Calculated properties

monoclinic lead selenite (P21/m) / HSE / calculated Eg^dir 4.12 eV [measured: band gap 3.17 eV]
triclinic CaCd(SeCN)4 (P-1) / r²SCAN / average volume per atom 22.3 Å^3/atom
orthorhombic RaBaFeWO6 (Cccm) / r2SCAN+U / calculated density 8.32 g cm⁻³
orthorhombic LuAgSe2 (P212121) / r2SCAN+rVV10 / average volume per atom 23.5 Å^3/atom
orthorhombic As2P2Te (P212121) / r²SCAN / average volume per atom 28.9 Å^3/atom
tetragonal CuAgZn2 (I4/mmm) / r²SCAN / ΔHf -0.03 eV/atom
cubic barium tin oxide / HSE06@PBE / calculated lowest direct band-gap energy E_dir 3.010 eV [measured: smallest direct gap 3.57 eV (cubic perovskite, single crystal, 300 K, STEM-EELS)]
orthorhombic SrPbI4 (Pmc21) / r2SCAN+rVV10 (remark: without LO-TO splitting) / highest optical phonon frequency at Γ 131 1/cm
layered α-lithium aluminum oxide, +1.12% shear strain between [0001] and [1-100] / GGA-PBEsol / isotropic shear modulus μ (Hill approximation) 107.2 GPa / isotropic Young's modulus in the Voigt–Reuss–Hill (VRH) scheme 258.9 GPa / E_strained − E_unstrained 0.206 meV atom⁻¹ / shear stress σs 0.734 GPa / Poisson's ratio νH in the Hill approximation 0.208
hexagonal MgCo3B2 (P6/mmm) / r²SCAN / shear modulus of elasticity 126 GPa / elastic modulus 317 GPa
Ra2SrI6 (P-62m) / r²SCAN / optical dielectric constant 4.09
monoclinic Mg3CuO4 (Cm) / GGA-PBEsol / DOS within ~0.4 eV of EF 0.242 states/eV per atom